First-principles data

Crystal  Space group  System  Functional  Remark  Result  measured
LiAgPd₂F₆  No. 146  -  r²SCAN  -  conduction-band effective mass 4.00 m0  -
MoCrAl  No. 107  -  r²SCAN  -  elastic stiffness constant C11 292 GPa; elastic stiffness constant C12 90.2 GPa; elastic stiffness constant C13 102 GPa; elastic stiffness constant C33 256 GPa; elastic stiffness constant C44 114 GPa; elastic stiffness constant C66 132 GPa  -
β-NaFeO2-type CdGeN₂  -  -  r²SCAN  -  electron–LO-phonon coupling constant αe 0.423; binding energy of the electron polaron 31 meV; e⁻ polaron eff. mass 0.17 m0; mean energy of the longitudinal polar phonons 72 meV  -
C15 TiCr₂  -  at 8 GPa  PET-OMAD-S (machine-learned potential)  -  volume per atom 12.5 Å³ per atom  TiCr2 (P63/mmc) at ambient pressure: volume 14.05 Å³/atom (diffraction)
Sc₁₂Ti₅N₁₈  No. 2  -  r²SCAN  -  bulk modulus B0 216 GPa  -
Pd₃PtSi₂  No. 26  -  r²SCAN  -  DOS(EF) (with SOC) 0.18 per eV per atom  -
tetragonal Ru2Si3  P-4c2  -  HSE06  -  calculated energy gap 0.82 eV  band gap 0.44 eV (high-temperature, thermal gap)
CsPo  No. 55  +3% biaxial strain in the (001) plane  DD-r2SCANH  -  calculated lowest direct bandgap 1.662 eV  -
Ra₂InSbO₆  No. 225  121Sb nuclear gamma resonance (NGR) spectrum  r²SCAN  -  isomer shift at Sb nuclei (InSb standard) 8.00 mm/s; Sb quadrupole coupling constant 0.00 mm/s  -
Na3FeO4  I4/mmm  -  PBEsol+DMFT  not the ground state  calculated energy gap 0.00 eV  -
La₆MoO₁₂  No. 148  O vacancy defect (VO), site 18f at 0.04 0.18 0.89, in the growth that favours it most  r2SCAN with HSE06 band edges  further charges may be stable  midgap formation energy -0.67 eV  -
Cu₂MoSe₄  No. 111  Nb incorporated on the Mo sublattice (NbMo)  r2SCAN+rVV10 with HSE06 band edges  -  unpaired-electron count n_unp at a net charge of 0 1; unpaired-electron count n_unp at a net charge of -1 0.00  -
Ti₃In (110) surface  No. 225  6.9 Å film  GGA-PBEsol  -  calculated energy gap 0.00 eV  -
K₃Np₃SnSe₈  No. 166  -  r2SCAN+rVV10  -  absolute local spin moment on Np including SOC 3.36 μB  -
YIn₃S₆  No. 11  conduction electrons  r2SCAN + spin-orbit coupling  -  maximum power factor divided by relaxation time at room temperature with a Seebeck coefficient magnitude of at least 100 μV/K 4.0 ×10¹⁰ W/(m K² s)  -
BaFe₄O₇  No. 176  +2.25% uniaxial strain along [1-100], other dimensions held  HSE12  not the ground state  magnetic moment 1.67 μB/atom  -